DFT results

## K5AsS4Br2 (Amm2)
r2SCAN+rVV10 results
electron mass (along b): 0.96 m_e
electron mass (along c): 2.0 m_e
electron mass (along a): 18 m_e

## Zr2Pb2S7Se (Cm), at 4 GPa
DFT (r2SCAN) results
density of states within about 0.4 eV of the Fermi level: 0.193 states/eV per atom

## CH14CoN11O7 (I41md)
DFT (r2SCAN) results
r2SCAN gap without the coupling: 2.24 eV

## In2.5Ga4.5Te10 (R32), statistically disordered mixed crystal
r2SCAN+rVV10 results
energy of formation: -0.40 eV per atom

## lithium silver titanium fluoride (LiAgTiF6) (P321)
hybrid DFT (HSE06) results
calculated band gap: 4.07 eV

## La2NiBi (Pnma), (100) surface, ending in Bi over La
r2SCAN+rVV10 results
work function: 3.31 eV

## RuRhNi3 (Cm)
DFT (r2SCAN) results
density of states within about 0.4 eV of the Fermi level: 1.394 states/eV per atom

## tetragonal AlInP2 (100) [zincblende (110)]/tetragonal CdSnP2 (110)
r2SCAN+rVV10 results
remark: not checked against measurements
valence offset (film less substrate): -0.33 eV
conduction offset (film less substrate): 0.64 eV

## GaN covered by amorphous Hf2In2O7
r2SCAN with hybrid band edges results
remark: a learned potential made the glass; this method failed a lab check: barrier for electrons
electron barrier: -0.041 eV

## Mn3Nb(PO4)4 (P1)
r2SCAN+U results
net moment: 0.00 μB per atom

## Ti-Mo-Ni compound Ti6Mo5Ni (Cmmm)
DFT (r2SCAN) results
plasma frequency: 4.88 eV
rms Fermi velocity: 3.70 ×10⁵ m/s
resistivity times mean free path: 8.41 ×10⁻¹⁶ Ω m²
lowest plasma frequency: 3.80 eV
highest plasma frequency: 6.01 eV
resistivity times mean free path along best axis: 6.06 ×10⁻¹⁶ Ω m²

## Mg2VN3 (Cmc21), N vacancy, site 8b at 0.15 0.18 0.58, in the growth that favours it most
r2SCAN with HSE06 band edges results
remark: further charges may be stable
formation energy with Fermi level at valence band top (charge +3): -1.30 eV
formation energy with Fermi level at valence band top (charge +2): -1.55 eV
formation energy with Fermi level at valence band top (charge +1): -0.56 eV
formation energy with Fermi level at valence band top (charge 0): 1.75 eV
formation energy with Fermi level at valence band top (charge -1): 5.66 eV

## MgHgCd2S4 (I-42m), In on Cd's site, in the growth that favours it most
r2SCAN+rVV10 with HSE06 band edges results
formation energy with Fermi level in mid gap: -0.23 eV

## Zr-Ir-Cu compound ZrIrCu (Cmcm)
DFT (r2SCAN) results
reflectance (450 nm): 49 %
reflectance (550 nm): 52 %
reflectance (633 nm): 56 %
reflectance (650 nm): 56 %

## Sb6TeSe3 (Pm), +3.6% biaxial strain in the (100) plane, other dimensions held
WC results
density of states within about 0.2 eV of the Fermi level: 0.424 states/eV per atom

## OsGa3 (P42/mnm)
DFT (r2SCAN) results
vibrational free energy (50 K): 30 meV/atom
vibrational free energy (100 K): 26 meV/atom
vibrational free energy (200 K): 7 meV/atom
vibrational free energy (298 K): -23 meV/atom
vibrational free energy (600 K): -159 meV/atom
vibrational free energy (1000 K): -399 meV/atom

## BN2S2OF7 (P2_1/m)
r2SCAN+rVV10 results
nearest neighbours (B–F): 1.38 Å
nearest neighbours (S–O): 1.40 Å
nearest neighbours (N–S): 1.41 Å
nearest neighbours (S–F): 1.52 Å

## I4/mmm Bi2O2Te(101) on Fd-3m Ge(111)
r2SCAN+rVV10 results
work of separation: 1.09 J/m²
shortest distance across: 1.82 Å

## bcc Li (100)/cubic BaMoO3 (100), lattice match 3
r2SCAN+rVV10 results
work of separation: 1.99 J/m²
shortest distance across: 1.89 Å
contact potential: -0.334 eV

## Fe5CuAl6 (Cmmm)
DFT (r2SCAN) results
field gradient Vzz (Cu): 2.92 ×10²¹ V/m²
field gradient's asymmetry (Cu): 0.29
quadrupole coupling size (Cu): 15.5 MHz
highest NQR line (Cu): 7.88 MHz

## barium hafnium zirconium oxide (Ba3Hf2ZrO9) (Cmmm)
DFT (PBEsol) results
energy of formation: -3.41 eV per atom

## DyCo12B6 (R-3m)
DFT (r2SCAN) results
density: 8.39 g/cm³
energy above competing phases: 25 meV/atom
states at Fermi level: 0.58 per eV per atom

## MgAgAu14 (P4/mmm)
r2SCAN+rVV10 results
volume: 17.1 Å³ per atom

## SrCa6Mg6 (Immm)
DFT (r2SCAN) results
nearest neighbours (Mg–Mg): 3.28 Å
nearest neighbours (Ca–Mg): 3.42 Å
nearest neighbours (Sr–Ca): 3.91 Å

## Zn8Se7S (F-43m), S_i, in the growth that favours it most
r2SCAN with HSE06 band edges results
formation energy with Fermi level in mid gap: 2.05 eV

## C17H23NO4 (P1)
r2SCAN+rVV10 results
elastic constant (C44): 9.7 GPa
elastic constant (C55): 8.8 GPa
elastic constant (C66): 8.0 GPa
elastic constant (C14): 0.1 GPa
elastic constant (C15): -0.5 GPa
elastic constant (C16): -0.9 GPa

## BaZrBr6 (C2/m)
r2SCAN+SOC results
valence spin splitting: 0.00 meV
valence spin splitting coefficient α: 0.00 eV Å
conduction spin splitting: 0.00 meV
conduction spin splitting coefficient α: 0.00 eV Å

## Mg2Co5SiB2 (P4/mbm)
DFT (r2SCAN) results
states at the Fermi level per eV per atom of its element (Co 3d): 0.33
states at the Fermi level per eV per atom of its element (Si 3p): 0.072
states at the Fermi level per eV per atom of its element (B 2p): 0.071

## HfZrPd2Cu2Ga2 (P-4m2)
DFT (r2SCAN) results
mean Bader charge (Hf): 1.66 e
mean Bader charge (Zr): 1.61 e
mean Bader charge (Pd): -1.15 e
mean Bader charge (Cu): -0.46 e
mean Bader charge (Ga): -0.02 e

## magnesium cadmium telluride (Mg3CdTe4) (P-4m2)
HSEsol results
calculated band gap: 2.70 eV
experiment: Mg3CdTe4 (alloy, F-43m): band gap 2.8 eV (film)

## cesium strontium chloride (Cs2SrCl4) (I4/mmm), on the lattice of Cs2CaCl4
PBE0 results
calculated smallest direct gap: 7.184 eV

## Ba5Ga2Se8 (Cmce)
r2SCAN+rVV10 shifted to the HSE06 gap results
refractive index at long wavelengths: 2.39
electronic permittivity: 5.70
refractive index at 589 nm: 2.53
birefringence at long wavelengths: 0.049
birefringence at 589 nm: 0.059
Abbe number: 12